Crystal & Space group & System & Method & Remark & Result & expt. \\
\hline
ZrTa5Ir2 & P-4m2 & - & PET-OMat-S (machine-learned potential) & - & transverse sound velocity v$_t$ of the polycrystalline aggregate 2.376 km s⁻¹; Debye characteristic temperature from elastic data 303.9 K & - \\
HfZrI$_4$Cl$_2$ & No. 5 & under biaxial strain of -2% in the (001) plane & rev-vdW-DF2 & - & optical reflectivity at a wavelength of 589 nm 15.60 %; refractive index at a wavelength of 589 nm 2.303; optical extinction coefficient at a wavelength of 589 nm 0.073; refractive index at a wavelength of 193 nm 2.241; optical extinction coefficient at a wavelength of 193 nm 1.265 & - \\
TmCuW$_2$O$_8$ & No. 13 & - & r²SCAN & - & V/N 11.9 Å³/atom & volume = 12.11 Å³/atom (diffraction) \\
Ag$_2$PSe$_3$ & No. 19 & N$_{Se}$, 4a (0.24, 0.2, 0.79), allowed μ$_i$ giving the lowest defect ΔH$_f$ & r²SCAN with HSE06 band edges & further charges may be stable & formation energy with the Fermi level at midgap 2.21 eV & - \\
CuGeO$_3$ & No. 9 & - & r²SCAN+U & the magnetic order is undecided & net spin moment 0.20 Bohr magnetons per atom & - \\
CsRb2IrBr6 & Pmmn & 193Ir Mössbauer spectrum & r²SCAN+rVV10 & - & isomer shift (IS) at the Ir site relative to Ir metal -2.02 mm/s & - \\
LaAl$_2$ & No. 65 & - & r²SCAN & - & compression modulus 64 GPa & LaAl2 (Fd-3m): bulk modulus = 69 GPa \\
schafarzikite-type ZnSb$_2$O$_4$ & - & 121Sb Mössbauer spectrum & r²SCAN & - & isomeric shift of Sb referred to InSb -2.63 mm/s; signed quadrupole coupling constant (QCC) of Sb 16.72 mm/s; principal EFG component V$_{zz}$ at the Sb site -38.1 ×10²¹ V/m²; asymmetry parameter of the electric field gradient at Sb 0.10 & - \\
Ba3Ca3Bi2SbH3 & R32 & at 8 GPa & MACE-MPA-0 (machine-learned potential) & without LO-TO splitting & highest phonon wavenumber at q = 0 (without LO–TO splitting) 1116 cm⁻¹ & - \\
MgCu2Zn & Fm-3m & on the lattice of MgAg2Zn & GGA-PBEsol & - & average nearest-neighbor distance 2.762 Å; average Cu-site bond length (8 nearest neighbors) 2.762 Å & - \\
YPt$_2$B$_2$C & No. 139 & - & HSE & - & mean density of states in a window of roughly ±0.2 eV centred on E$_F$ 0.283 states/eV per atom; polycrystalline shear modulus in the Voigt-Reuss-Hill approximation 99.21 GPa; Hill Young's modulus E$_H$ 258.8 GPa; elastic constant C$_{11}$ 337.3 GPa; elastic constant C$_{12}$ 184.8 GPa; elastic constant C$_{13}$ 131.2 GPa & - \\
Sc$_4$PdPt$_2$ & No. 166 & - & r²SCAN & - & ε$_2$^inter(0.5 eV) 38; ε$_2$^inter(0.75 eV) 37; ε$_2$^inter(1 eV) 39; ε$_2$^inter(1.25 eV) 27; ε$_2$^inter(1.5 eV) 21; ε$_2$^inter(2 eV) 9.6 & - \\
Ba$_6$BiP$_3$ & No. 11 & - & HSE06, with r²SCAN's spin-orbit correction & - & calculated photodiode band gap 0.80 eV & - \\
In$_2$Ga$_3$AlAs$_6$ & No. 25 & - & HSE & - & calculated band gap 1.03 eV & - \\
K$_2$(HCO$_3$)F·H$_2$O & No. 11 & electrons as charge carriers & r²SCAN + spin-orbit coupling & - & largest ratio of power factor to scattering time at 300 K 3.3 ×10¹⁰ W/(m K² s); largest ratio of power factor to scattering time at 600 K 9.1 ×10¹⁰ W/(m K² s); largest ratio of power factor to scattering time at 900 K 17 ×10¹⁰ W/(m K² s) & - \\
Ga$_2$Al & No. 12 & - & r²SCAN & - & compression modulus 71 GPa & - \\
PdSe$_2$O$_5$ & No. 15 & Cu$_{i}$, chemical potentials set by the host's decomposition products & r²SCAN+rVV10 with HSE06 band edges & further charges may be stable & formation energy at the VBM for charge state +1 0.58 eV; formation energy at the VBM for charge state 0 2.59 eV & - \\
BaPb$_2$As$_2$ & No. 166 & - & rev-vdW-DF2 & - & net spin moment 0.00 Bohr magnetons per atom & - \\
NiAlS$_2$ & No. 24 & - & r²SCAN & - & m$_e$* along a 1.7 m_0; electron effective mass along b 3.0 m_0; conduction-band effective mass along c 4.9 m_0 & - \\
In$_4$GaP$_4$As & No. 44 & with the lattice vectors of In$_4$GaP$_4$Sb & GFN1-xTB (tight binding) & - & lowest Γ-point phonon frequency excluding acoustic modes (imaginary reported as negative) 38.66 cm⁻¹ & - \\
YTiO3 & Cc & - & r²SCAN+U & - & C11 215 GPa; C12 84.4 GPa; C13 126 GPa; C22 192 GPa; C23 117 GPa; C33 284 GPa & - \\
film of monoclinic CaTiSiO$_5$(100) on trigonal CaCd$_2$Sb$_2$(01$\bar{1}$1), lattice match 2 & - & - & r²SCAN+rVV10 with HSE06 band edges & - & valence-band edge of CaTiSiO$_5$ above that of CaCd$_2$Sb$_2$ -4.38 eV; conduction-band edge of CaTiSiO$_5$ above that of CaCd$_2$Sb$_2$ -0.219 eV & - \\
CaAl4O7 & Pmn21 & - & r²SCAN & - & principal EFG component V$_{zz}$ at the Ca site -1.60 ×10²¹ V/m²; asymmetry parameter of the electric field gradient at Ca 0.30; absolute value of the nuclear quadrupole coupling constant of calcium 1.58 MHz; highest NQR transition frequency for Ca 0.335 MHz & - \\
ε-Cu3Sb & Pmmn & (011) surface, ending in Cu over Cu and Cu & r²SCAN & - & vacuum work function 4.78 eV & - \\